BaUO4 (Pbcm): calculated and measured properties

### Formation energy
| source | value | notes |
|---|---|---|
| r2SCAN+rVV10 | -3.479 eV/atom | calculated |
| DFT (r2SCAN) | -3.445 eV/atom | calculated |
| hybrid DFT (HSE06) | -3.387 eV/atom | calculated |
| SCAN+rVV10 | -3.515 eV/atom | calculated |
| SevenNet-0 (machine-learned potential) | -3.273 eV/atom | calculated |
| DFT (PBEsol) | -3.225 eV/atom | calculated |
| r2SCAN+U | -3.41 eV/atom | calculated |
| r2SCANh | -3.501 eV/atom | calculated |
| expt. | -1997.1 kJ/mol, or -3.4498 eV/atom | formation enthalpy |
| expt. | -1994 kJ/mol, or -3.444 eV/atom | formation enthalpy, compiled experimental value |

### Density
| source | value | notes |
|---|---|---|
| r2SCANh | 7.55 g/cm³ | calculated |
| r2SCAN+rVV10 | 7.6 g/cm³ | calculated |
| DFT (r2SCAN) | 7.49 g/cm³ | calculated |
| r2SCAN+U | 7.49 g/cm³ | calculated |
| expt. | 7.56 g/cm³ | orthorhombic, 298 K |